Calculated properties

When perovskite-type rubidium niobate (space group Amm2) is calculated with r²SCAN, the atomic volume is 13.8 Å³/atom. When RbNbO3 (Amm2) is measured, the volume is 13.63 Å³/atom (300 K, diffraction).

We ran r²SCAN on ZnW2O5 (space group Cmmm) and found that its atomic volume is 12.1 Å³/atom.

We ran r²SCAN+U on Tl3UF8 (space group I4/mmm) and found that its atomic volume is 19.2 Å³/atom.

When Mo2IrB2 (space group Pnnm) is calculated with r²SCAN, the atomic volume is 11.2 Å³/atom. Measurements on Mo2IrB2 (Pnnm) find a volume of 11.20 Å³/atom (diffraction).

We ran PET-MAD-S 1.6 (machine-learned potential) on Ag5In (space group P-6m2) and found that its atomic volume is 18.4 Å³/atom.

We ran r²SCAN, at 300 K with vibrations on tetraboron carbide (space group Cm) and found that its atomic volume is 7.3 Å³/atom.

When Cs2AgICl4 (space group Imma) is calculated with r²SCAN+rVV10, the atomic volume is 36.8 Å³/atom.

When ScZnGa2 (space group R-3m) is calculated with r²SCAN, the atomic volume is 17.7 Å³/atom.